{"compound": "C2 Na2", "space_group": "I41/acd", "method": "r²SCAN", "B/G ratio": 1.92, "P-wave velocity VP [km s⁻¹]": 5.72, "transverse wave speed cT [km s⁻¹]": 3.17, "mean sound velocity vm [km s⁻¹]": 3.53, "Debye temperature (ΘD) [K]": 404, "κL,min [W/(m K)]": 0.99}
{"compound": "Ga1 Pt1 Sr1 Zn1", "space_group": "R3m", "method": "r²SCAN", "remark": "metallic, and in good metals electrons carry most of the heat", "B/G ratio": 2.46, "P-wave velocity VP [km s⁻¹]": 3.71, "transverse wave speed cT [km s⁻¹]": 1.91, "mean sound velocity vm [km s⁻¹]": 2.14, "Debye temperature (ΘD) [K]": 225, "κL,min [W/(m K)]": 0.52}
{"compound": "Ag2 In2 La1 Sc2", "space_group": "R-3m", "method": "r²SCAN", "remark": "metallic, and in good metals electrons carry most of the heat", "B/G ratio": 1.88, "P-wave velocity VP [km s⁻¹]": 4.01, "transverse wave speed cT [km s⁻¹]": 2.24, "mean sound velocity vm [km s⁻¹]": 2.49, "Debye temperature (ΘD) [K]": 256, "κL,min [W/(m K)]": 0.56}
{"compound": "LiEu4B3N6", "space_group": "Im-3m", "method": "r²SCAN", "B/G ratio": 1.95, "P-wave velocity VP [km s⁻¹]": 4.73, "transverse wave speed cT [km s⁻¹]": 2.61, "mean sound velocity vm [km s⁻¹]": 2.91, "Debye temperature (ΘD) [K]": 359, "κL,min [W/(m K)]": 0.95}
{"compound": "Bi1 Mg1 Mn2 O6", "space_group": "R3", "method": "r2SCAN+U", "remark": "metallic, and in good metals electrons carry most of the heat", "B/G ratio": 3.92, "P-wave velocity VP [km s⁻¹]": 5.65, "transverse wave speed cT [km s⁻¹]": 2.47, "mean sound velocity vm [km s⁻¹]": 2.78, "Debye temperature (ΘD) [K]": 374, "κL,min [W/(m K)]": 1.2}
{"compound": "WIrP", "space_group": "Pnma", "method": "r²SCAN", "remark": "metallic, and in good metals electrons carry most of the heat", "B/G ratio": 2.11, "P-wave velocity VP [km s⁻¹]": 5.28, "transverse wave speed cT [km s⁻¹]": 2.84, "mean sound velocity vm [km s⁻¹]": 3.17, "Debye temperature (ΘD) [K]": 393, "κL,min [W/(m K)]": 1.1}
{"compound": "Sb4 Te3", "space_group": "R-3m", "method": "r2SCAN+rVV10", "remark": "metallic, and in good metals electrons carry most of the heat", "B/G ratio": 1.53, "P-wave velocity VP [km s⁻¹]": 3.15, "transverse wave speed cT [km s⁻¹]": 1.86, "mean sound velocity vm [km s⁻¹]": 2.06, "Debye temperature (ΘD) [K]": 193, "κL,min [W/(m K)]": 0.38}
{"compound": "La1 O6 Pd1 Sb1", "space_group": "P312", "method": "r²SCAN", "B/G ratio": 2.68, "P-wave velocity VP [km s⁻¹]": 5.96, "transverse wave speed cT [km s⁻¹]": 2.98, "mean sound velocity vm [km s⁻¹]": 3.34, "Debye temperature (ΘD) [K]": 415, "κL,min [W/(m K)]": 1.2}
{"compound": "Ga", "space_group": "Cmcm", "method": "r²SCAN", "remark": "metallic, and in good metals electrons carry most of the heat", "B/G ratio": 3.12, "P-wave velocity VP [km s⁻¹]": 3.73, "transverse wave speed cT [km s⁻¹]": 1.77, "mean sound velocity vm [km s⁻¹]": 1.99, "Debye temperature (ΘD) [K]": 225, "κL,min [W/(m K)]": 0.58, "measured": "Ga (Cmce): mean speed of sound 2.965 km/s (single crystal, 4.2 K), Debye temperature 320 K (compiled low-temperature limit)"}
{"compound": "C6H6CoN8O4", "space_group": "C2/c", "method": "r2SCAN+rVV10", "B/G ratio": 1.82, "P-wave velocity VP [km s⁻¹]": 4.92, "transverse wave speed cT [km s⁻¹]": 2.77, "mean sound velocity vm [km s⁻¹]": 3.08, "Debye temperature (ΘD) [K]": 432, "κL,min [W/(m K)]": 1.3}
{"compound": "Mg3Ag4In", "space_group": "R-3m", "method": "r²SCAN", "remark": "metallic, and in good metals electrons carry most of the heat", "B/G ratio": 2.51, "P-wave velocity VP [km s⁻¹]": 4.06, "transverse wave speed cT [km s⁻¹]": 2.07, "mean sound velocity vm [km s⁻¹]": 2.32, "Debye temperature (ΘD) [K]": 262, "κL,min [W/(m K)]": 0.66}
{"compound": "Ba4 P2 Pd1", "space_group": "I-42d", "method": "r2SCAN+rVV10", "B/G ratio": 1.79, "P-wave velocity VP [km s⁻¹]": 3.38, "transverse wave speed cT [km s⁻¹]": 1.91, "mean sound velocity vm [km s⁻¹]": 2.13, "Debye temperature (ΘD) [K]": 198, "κL,min [W/(m K)]": 0.39}
{"compound": "Cu1 H1 O4 P1", "space_group": "R-3", "method": "r²SCAN", "B/G ratio": 1.48, "P-wave velocity VP [km s⁻¹]": 5.13, "transverse wave speed cT [km s⁻¹]": 3.06, "mean sound velocity vm [km s⁻¹]": 3.38, "Debye temperature (ΘD) [K]": 443, "κL,min [W/(m K)]": 1.2}
{"compound": "F6 In1 Y1", "space_group": "Fm-3m", "method": "r²SCAN", "B/G ratio": 2.60, "P-wave velocity VP [km s⁻¹]": 6.15, "transverse wave speed cT [km s⁻¹]": 3.10, "mean sound velocity vm [km s⁻¹]": 3.48, "Debye temperature (ΘD) [K]": 387, "κL,min [W/(m K)]": 0.96}
{"compound": "Pd4PtIn5", "space_group": "P4/mmm", "method": "r²SCAN", "remark": "metallic, and in good metals electrons carry most of the heat", "B/G ratio": 4.35, "P-wave velocity VP [km s⁻¹]": 4.00, "transverse wave speed cT [km s⁻¹]": 1.68, "mean sound velocity vm [km s⁻¹]": 1.90, "Debye temperature (ΘD) [K]": 217, "κL,min [W/(m K)]": 0.61}
{"compound": "TiTa6Nb5", "space_group": "Immm", "method": "r²SCAN", "remark": "metallic, and in good metals electrons carry most of the heat", "B/G ratio": 3.66, "P-wave velocity VP [km s⁻¹]": 4.50, "transverse wave speed cT [km s⁻¹]": 2.01, "mean sound velocity vm [km s⁻¹]": 2.27, "Debye temperature (ΘD) [K]": 258, "κL,min [W/(m K)]": 0.69}